Simulation summary

Crystal & Symmetry & System & measured & Method & Calculated bandgap [eV] \\
\hline
AlB$_{5}$P$_{6}$ & P$\bar{6}$m2, hexagonal & - & - & HSE06 & 1.0 \\
K2ScIO6 & Fm-3m & - & - & PBE & 1.6 \\
rock-salt NaBr & Fm$\bar{3}$m, cubic & - & band gap = 7.5 eV (NaCl structure) & rSCAN & 4.9 \\
Lu4Zr2O7N2 & C2/m & - & - & HSE06 & 4.0 \\
HgKSbS$_{3}$ & P2$_{1}$/c, monoclinic & - & - & HSE06 & 2.1 \\
4H-SiC & - & +1.5% biaxial strain in the (0001) plane & unstrained SiC (4H, P63mc): band gap = 3.1 eV (298 K) & SCAN & 2.6 \\
Ge2As2Te & Cc & - & - & HSE06 & 0.7 \\
MgB$_{7}$ & Imma, orthorhombic & - & band gap = 1.9 eV (single crystal, UV-vis spectroscopy) & r2SCAN & 1.7 \\
PdLi$_{2}$O$_{2}$ & Immm, orthorhombic & -1.5% uniaxial strain along [010] & - & PBEsol & 1.2 \\
Ir$_{3}$ScB$_{2}$ & P6/mmm, hexagonal & no spin & - & r2SCAN & 0.0 \\
Cl$_{4}$O$_{2}$F$_{6}$ & P$\bar{1}$, triclinic & - & - & HSE06 & 3.7 \\
BiLaO$_{2}$Te & C2/m, monoclinic & - & - & r2SCAN+rVV10 & 1.5 \\
NbSBr & R3m, rhombohedral & - & - & HSE06 & 1.1 \\
MoFe2 Laves phase & P63/mmc & - & - & r2SCAN & 0.0 \\
Cd$_{2}$PbS$_{3}$ & Cmmm, orthorhombic & on the lattice of BaCd2S3 & - & LAK & 0.6 \\
CuAgSi & P6$_{3}$/mmc, hexagonal & - & - & LDA & 0.0 \\
GaYN$_{2}$ & P$\bar{4}$m2, tetragonal & -3% biaxial strain in the (001) plane, other dimensions held & - & GW (G0W0 from PBEsol) & 1.4 \\
Ti$_{2}$CTe$_{2}$ & Fmmm, orthorhombic & - & - & rev-vdW-DF2 & 0.0 \\
zinc-blende ZnSe & F-43m & - & band gap = 2.7 eV (p-type) & HSE03 & 2.2 \\
rock-salt HfN (001) surface & Fm$\bar{3}$m, cubic & 11.2 Å film & bulk HfN (Fm-3m): band gap = 0 eV (a metal, no gap) & LDA & 0.0 \\
Cd$_{2}$HgS$_{3}$ & P3m1, trigonal & on the lattice of HgZn2S3 & - & LDA & 0.5 \\
ScSeBr & Pmmn, orthorhombic & - & - & DD-r2SCANH with spin-orbit coupling & 2.8 \\
TaO$_{2}$ & I4$_{1}$/amd, tetragonal & - & TaO2 (P42/mnm): band gap = 0.3 eV (film, spectroscopic ellipsometry) & HSE06 & 0.0 \\
HfGe$_{2}$SiO$_{8}$ & Imm2, orthorhombic & at 4 GPa & - & r2SCAN & 3.0 \\